First-principles data

Crystal  Space group  System  Theory  Remark  Result  lab value
Cs2PtSb2  Cmcm  -  r2SCAN+rVV10  -  effective mass of electrons 0.61 mₑ  -
SrFe3(CO3)4  R3  -  r2SCAN+U and HSE06  -  strongest IR peak position 1373 cm⁻¹; intensity of the strongest IR band 8203 km/mol; IR intensity summed over all modes 16609 km/mol; highest polar LO phonon frequency 1603 cm⁻¹  -
MnRhPd6  Fmmm  -  PBEsol  -  spin polarization near the Fermi level 17.62 %; maximum local spin moment 3.756 Bohr magnetons  -
Ca6CoPd8Si3  C2/m  (33-1) surface, no spin  PBEsol  -  surface formation energy 1.23 J m-2  -
amorphous Sb22Ge7Te71  -  -  r2SCAN with HSE06's shift  a learned potential made the glass; this method failed a lab check: Tauc gap, between like materials  calculated Tauc optical gap 0.623 eV  -
Mg2Hg4Se3S3  P1  -  PET-OMAD-S (machine-learned potential)  -  bulk modulus B0 53 GPa  -
VTeSe4  C2/m  sheet, 1 layer  rVV10  -  cleaving energy 0.40 J m-2  -
Ba2TiSnO6  Fm-3m  Fe on Sn's site, in the growth that favours it most  r2SCAN with HSE06 band edges  further charges may be stable  formation energy at the VBM for charge state -1 2.25 eV  -
ordered TiSe0.5S0.5  P-3m1  4/4 SL  r2SCAN  -  density 5.375 g/cm3; mean nearest-neighbour (NN) spacing 2.527 angstrom; cell length a 3.350 angstrom; lattice constant c 26.30 angstrom; mean separation ⟨d⟩ between selenium and its 6 closest neighbors 2.586 angstrom; mean separation ⟨d⟩ between sulfur and its 6 closest neighbors 2.491 angstrom  -
Ba3(CN2)2  Immm  -  r2SCAN  -  bulk resistivity times mean free path along the axis where the product is largest 190 ×10⁻¹⁶ Ω m²  -
Zr2RuPt3Si4  P-4m2  pressure: 20 GPa  HSE06  -  average DOS within approximately ±0.2 eV of the Fermi level 0.244 states/eV per atom  -
Cs3Lu2Cl9  R-3c  -  r2SCAN+rVV10 and r2SCAN  -  αe 8.04; mean polar LO phonon energy 20 meV  -
V6NiBe  Pm-3  -  r2SCAN  -  calculated energy gap 0.00 eV  -
Li2AgRhF8  Cmmm  -  r2SCAN  -  mean local plus induced spin moment per Ag atom 1 Bohr magnetons; mean local plus induced spin moment per Rh atom 1 Bohr magnetons  -
LiSrLaS3  Pnma  -  r2SCAN shifted to the HSE06 gap  -  direct absorption onset at α = 1 μm⁻¹ 3.25 eV; calculated absorption onset relative to the band gap 0.43 eV; direct absorption onset at α = 10 μm⁻¹ 3.73 eV; α_direct at λ = 589 nm 0.00 per μm; photovoltaic efficiency limit of a 0.5 μm film from direct optical transitions 2.7 %  -
ZnAs2F12  P-1  2D slab, layer count 2  SCAN+rVV10  -  surface IP 11.27 eV  -
cobalt metavanadate  C2/m  -  optB86b-vdW  -  maximum local spin moment 2.413 Bohr magnetons  ordered moment = 4.77 μB (for Co, including a large orbital part, at 4 K, by neutron diffraction, on a powder)
Nb5GaSn2  I4/mcm  -  r2SCAN, with independent particles  -  k (film, λ = 193 nm) 2.07; refractive index n of the film at 193 nm 2.08; thickness needed to block 193 nm light to OD 3 51 nm  -
amorphous silicon hafnium zirconium oxide (Si0.37Hf0.36Zr0.27O2)  -  -  r2SCAN+rVV10  a learned potential made the glass  density 5.623 g/cm3; tensile modulus 107.046 GPa; cation coordination number (mean) 5.385; bond length averaged over all bonds 1.978 angstrom; formation energy relative to the pure elements -3.385 eV atom⁻¹  -
C18H24Cl2N4O2  P-1  -  r2SCAN+rVV10  -  energy above the hull (EAH) 121 meV atom⁻¹; atomization energy per atom 4.72 eV atom⁻¹; density 1.48 g/cm3  -
CsKNbCl6  P-31c  -  HSE06  -  magnitude of the largest Nb magnetic moment within atomic spheres 0.64 Bohr magnetons  -
K2CsI2Br  Immm  -  PBEsol  -  minimum optical phonon frequency ω_min at the Γ point (imaginary modes negative) 38.11 cm⁻¹; ⟨ε∞⟩ 2.863; long-wavelength refractive index n∞ averaged over polarisation directions 1.692  -
Tl3AsSe3  P213  temperature: 600, bands: hse06, carriers: holes, doping: 19  strained cells' stresses (r2SCAN+rVV10)  -  longitudinal elastic constant supplied to AMSET 37 GPa  -
high-temperature hexagonal barium aluminate  -  -  r2SCAN  without LO-TO splitting  maximum zone-center phonon frequency (no LO-TO splitting) 970 cm⁻¹  -
Rh6In3B2Sn2  P-62m  neutral Sn vacancy, 26-atom cell, from the pure elements  PBEsol  -  E_form 3.76 eV  -
Fd-3m LaMg2(100) on Fm-3m MgO(100)  -  -  r2SCAN+rVV10  -  d_min (film–substrate) 2.05 angstrom; interface dipole Δ 1.39 eV  -
antiperovskite Co3ZnN  -  -  r2SCAN  -  local magnetic moment on Co 1.18 Bohr magnetons; local magnetic moment on Zn -0.07 Bohr magnetons; local magnetic moment on N 0.12 Bohr magnetons  -
MnVTe4  P2/m  -  r2SCAN+rVV10  -  principal EFG component Vzz at the Mn site 1.58 ×10²¹ V/m²; η of the EFG at Mn 0.24; Mn quadrupolar coupling constant CQ (absolute value) 12.6 MHz; highest Mn NQR frequency 3.75 MHz; principal EFG component Vzz at the V site -4.25 ×10²¹ V/m²; η of the EFG at V 0.87  -
C16H20Br6N6O2Re  P-1  -  r2SCAN+rVV10  -  hole eff. mass (16° from a) 28 mₑ; hole effective mass at 22° from the normal to the ac plane 36 mₑ  -
Li3Ag4Zn2  P-3m1  -  r2SCAN  -  ratio of absorption cross-section to particle volume for a small sphere suspended in water at wavelengths of 400 to 700 nm 19 μm²/μm³; ratio of absorption cross-section to particle volume for a small sphere suspended in water at wavelengths of 700 to 1350 nm 1.1 μm²/μm³  -
Ca2Sb2S5  P2_1/c  lithium substituting for calcium, Wyckoff site 4e at 0.11, 0.22, 0.31, growth conditions giving the lowest defect formation energy  r2SCAN+rVV10 with HSE06 band edges  -  formation energy at the VBM for charge state +1 1.04 eV; formation energy at the VBM for charge state 0 0.93 eV; formation energy at the VBM for charge state -1 0.96 eV  -
Nb2Ru3Si2  R3m  -  r2SCAN + SOC  The undoped crystal's own electrons and holes change the coefficient by 10 μV/K or more up to 10¹⁸ per cm³ at 300 K, up to 10²⁰ at 600 K and up to 10²⁰ at 900 K, and the second set's often at heavier doping and lower temperature too. Those values, of which some even have their sign reversed, hang on the gap, and on giving electrons and holes the same relaxation time. HSE06 gives these bands a gap of 0.65 eV  undoped Seebeck coefficient at room temperature -179 μV/K; undoped Seebeck coefficient at 600 K -107 μV/K; undoped Seebeck coefficient at 900 K -85 μV/K  -